When Re₃Tc in P6₃/mmc is calculated with r2SCAN meta-GGA, the rhenium 5d occupation number per atom is 5.9, the centre of gravity of the occupied Re 5d states with respect to the Fermi energy is -2.96 eV, the technetium 4d occupation number per atom is 6.1 and the centre of gravity of the occupied Tc 4d states with respect to the Fermi energy is -2.74 eV.

When InSe(0001) (P6̄m2) on trigonal La₂O₂S(0001) is calculated with r2SCAN+rVV10, the ideal work of separation is 0.41 J m⁻², the shortest film–substrate distance is 3.38 Å and the interface dipole Δ is -0.10 eV.

When TaVP₂O₁₀ in P4mm (at 6 GPa) is calculated with HSE06 hybrid DFT, the calculated lowest direct bandgap is 3.196 eV and the median optical transition energy is 9.300 eV.

When the (0001) surface of Ba3MnSn2O9 in P-3m1 (ending in BaO3 over Mn, from the bulk band edges) is calculated with r2SCAN+U, the CBM depth below vacuum is 3.95 eV.

We ran GGA-PBEsol on Ba₂CN₂BrI in Cm and found that its lowest optical phonon frequency at Γ (imaginary shown as negative) is 48.14 cm^-1, its mean clamped-ion dielectric constant is 3.659 and its direction-averaged n(0) is 1.913.

We ran r2SCAN meta-GGA on a (100) slab of Sr₃In₁₁ in Immm (Sr₃In₁₁ termination above Sr₃In₁₁) and found that its Δz of surface Sr (positive away from the slab center) is -0.06 Å.

When ZrPd₄Au₃ in I4/mmm is calculated with r2SCAN meta-GGA, the imaginary part of the interband dielectric function at 0.5 eV is 66, the imaginary part of the interband dielectric function at 0.75 eV is 47, the imaginary part of the interband dielectric function at 1 eV is 29, the imaginary part of the interband dielectric function at 1.25 eV is 29, the imaginary part of the interband dielectric function at 1.5 eV is 29 and the imaginary part of the interband dielectric function at 2 eV is 32.

When Fe₂RhIr₆ in P1̄ is calculated with r2SCAN meta-GGA (remark: metallic, and in good metals electrons carry most of the heat), the bulk modulus divided by modulus of rigidity is 2.01, the longitudinal elastic wave velocity (vl) is 5.23 km s⁻¹, the shear wave velocity is 2.86 km s⁻¹, the average elastic wave velocity vm is 3.19 km s⁻¹, the Debye temperature is 396 K and the theoretical minimum κL is 1.1 W/m-K.

We ran r2SCAN meta-GGA on Nb₄Pd₄Si₃Ge in Pm (-2.4% uniaxial strain along [010]) and found that its unit cell dimension a is 6.560 Å, its cell length b is 3.671 Å, its c lattice constant is 7.577 Å, its crystal density is 8.683 g/cm³, its average nearest-neighbor distance is 2.507 Å and its smallest first-neighbour distance of palladium is 2.383 Å.

When Fe₆Ni₅Pt in Cmmm is calculated with r2SCAN meta-GGA, the average Bader volume per Fe atom is 10.6 Å³, the average Bader volume per Ni atom is 11.7 Å³ and the average Bader volume per Pt atom is 17.8 Å³.

We ran r2SCAN+rVV10 on BaAsSe₃ in P2₁/c and found that its first-order pressure coefficient of the electronic gap is -12.4 meV/GPa, its calculated V(dE_g/dV) is 0.34 eV and its bulk modulus is 27.3 GPa.

Measurements on LaPt3 (Pm-3m) find a = 4.074 Å (diffraction). We ran GGA-PBEsol on LaPt₃ in Pm3̄m and found that its crystal density is 16.62 g/cm³, its average nearest-neighbor distance is 2.946 Å, its unit cell dimension a is 4.167 Å and its mean bond length between the La site and its 12 nearest neighbours is 2.946 Å.

When Ga₄SiTe₄ in I4̄ is calculated with HSEsol, the net magnetization is 0.00 μ_B/atom.

We ran r2SCAN meta-GGA on the neutral palladium vacancy in GdPdAl in Pnma and found that its net moment change per monovacancy (ΔM_vac) is 0.26 Bohr magnetons.

We ran HSEsol on ZrAuIn in F4̄3m and found that its calculated bandgap is 0.70 eV.

We ran r2SCAN meta-GGA on CoPt5Zn4 in P4/mmm and found that its formation energy from the elements is -0.52 eV atom⁻¹.

We ran r2SCAN meta-GGA on ZrNi₂Ga₃ in P6/mmm and found that its Fermi-level DOS projected onto Zr 4d orbitals (per eV per Zr atom) is 0.67, its Fermi-level DOS projected onto Ni 3d orbitals (per eV per Ni atom) is 0.42, its Fermi-level DOS projected onto Ga 4s orbitals (per eV per Ga atom) is 0.014 and its Fermi-level DOS projected onto Ga 4p orbitals (per eV per Ga atom) is 0.18.

We ran r2SCAN+rVV10 on GeSeS3 in Pbcm and found that its crystal density is 3.12 g/cm³, its ΔE vs. competing phases is 51 meV/atom and its cohesion energy is 3.39 eV atom⁻¹.

We ran r2SCAN meta-GGA on a (100) slab of tulameenite (FePt₂Cu) (PtCu termination above FePt and, on the other side, FePt termination above PtCu) and found that its mean surface excess energy per unit area is 2.15 J m⁻² and its average of the principal surface stresses (mean of both faces, tension positive) is 2.5 N/m.

We ran r2SCAN meta-GGA on LaTaIr₂Al in I4̄m2 and found that its λ_dip (reflectance) is 570 nm and its reflectance at the dip is 43 %.

We ran r2SCAN meta-GGA on MgIr₂PtGe₂ in Pnma and found that its crystal density is 13.08 g/cm³, its ΔE vs. competing phases is 132 meV/atom, its cohesion energy is 5.29 eV atom⁻¹ and its DOS at the Fermi level is 0.32 per eV per atom.

When rock salt silver bromide in Fm3̄m is calculated with r2SCAN meta-GGA, the electron–LO-phonon coupling constant αe is 1.52, the polaron binding energy E_pol (electron) is 24 meV, the m*_pol (electron) is 0.29 m_0, the αh is 2.99, the stabilisation energy of the hole polaron is 49 meV and the polaron mass for holes is 1.4 m_0.

We ran HSE06 hybrid DFT on Ca₄PdN₂ in Cmcm and found that its calculated minimum direct band gap is 0.88 eV and its calculated fundamental gap including spin–orbit effects is 0.76 eV.

We ran r2SCAN+rVV10 on AuNpI₆ in C2/m and found that its spontaneous magnetization is 0.076 T and its P(EF) is 15 %.